First-principles data

r2SCAN + SOC gives Ba3GeO5 [R3m] a VB spin splitting of 0.00 meV and a spin-splitting energy ΔE (CB) of 0.00 meV.

r²SCAN predicts that Ca3Hf3MoN8 [R-3m] has an electron band mass of 0.42 m0.

r2SCAN+U+rVV10 predicts that Cl9K3NaV2 [C2/m] has an unsigned quadrupole coupling constant (QCC) of V of 4.72 MHz and a frequency of the uppermost V NQR line of 1.01 MHz.

r²SCAN gives Y2Ti4Al3C3 [C2/c] an Y-site Vzz of 4.34 ×10²¹ V/m² and a η of the EFG at Y of 0.29.

r²SCAN predicts that Sr2Pd3Sb [R-3m] (remark: metallic, and in good metals electrons carry most of the heat) has a K/μ of 2.90, a longitudinal sound velocity of 3.85 km/s, a shear sound velocity of 1.87 km/s, a mean sound speed of 2.11 km/s, a θ_Debye of 224 K and a minimum phonon thermal conductivity of 0.54 W/m·K.

r²SCAN gives MnPd2Sn4 [R-3m] a ρλ along the worst axis of 37.0 ×10⁻¹⁶ Ω m².

r²SCAN predicts that Cu5O4(PO4)2 [P-1] has an electron band mass of 5.20 m0.

r2SCAN+rVV10 predicts that CuMgScTe3 [P21/m] has a first-order pressure coefficient of the electronic gap of -24.0 meV/GPa, a calculated V(dE_g/dV) of 1.16 eV, a calculated slope of the minimum direct gap vs. ln(V/V0) of 1.18 eV and a B of 48.4 GPa.

Measurements on unstrained CeRu2As2 (I4/mmm) find a saturation moment per atom of 0.234 μB (powder, in a saturating field, along c, 2 K, high-field magnetisation along the easy axis). GGA-PBEsol gives CeRu2As2 [I4/mmm] (+2% biaxial strain in the (001) plane) a magnetic moment per atom of 0.08 Bohr magnetons per atom.

r²SCAN gives RbTlZnSiTe4 [C2/c] (temperature: 300) a κL along the highest-κ direction at 300 K (r2SCAN, BTE) of 0.27 W/m·K, a lattice contribution to the thermal conductivity at 300 K (directional average, single isotope per element, r2SCAN + BTE) of 0.23 W/m·K, a 4-phonon to total scattering rate ratio for heat-carrying modes (phonon BTE, r2SCAN, 300 K) of 20.0 %, a phonon mean free path at 50% cumulative lattice thermal conductivity at 300 K (BTE, r2SCAN) of 13.1 nm, a κ_lat along the a axis at 300 K from the phonon Boltzmann equation in r2SCAN of 0.27 W/m·K and a κL along b at 300 K (r2SCAN, phonon BTE) of 0.23 W/m·K.

GGA-PBEsol predicts that Hf4ZnGaN2 [P-6m2] has a lowest optical-branch frequency at the BZ center (negative for an imaginary mode) of 53.47 1/cm, a basal-plane ρe-ph at 300 K of 36.24 micro-ohm cm, a phonon-limited resistivity along the c axis at 300 K of 54.96 micro-ohm cm, an electron-phonon mass enhancement parameter λ of 0.432 and a mean free path of electrons at 300 K of 7.218 nm.

r2SCAN+rVV10 predicts that CuInTe3Zr [P21/m] has an enthalpy of formation of -0.61 eV atom⁻¹.

r2SCAN + SOC predicts that n-type conduction in Ba2ClCuO2 [R-3m] has a thermopower at 600 K for a doping level of 1e+18 cm⁻³ of -718 μV K⁻¹, a thermopower at 600 K for a doping level of 1e+19 cm⁻³ of -520 μV K⁻¹, a thermopower at 600 K for a doping level of 1e+20 cm⁻³ of -323 μV K⁻¹ and a thermopower at 600 K for a doping level of 1e+21 cm⁻³ of -134 μV K⁻¹.

r²SCAN gives Ru2Sc3Zn [P4/mmm] a highest phonon energy ħω_max of 39 meV.

HSE predicts that chromium-site vanadium (12-fold site) in C6Cr23 [Fm-3m] (1 out of 23) has a N(E) within ~0.4 eV of EF of 0.492 states/eV per atom.

r²SCAN gives Cu6InMg [Amm2] an average net Bader charge per Mg atom of 1.58 e, an average net Bader charge per Cu atom of -0.32 e and an average net Bader charge per In atom of 0.36 e.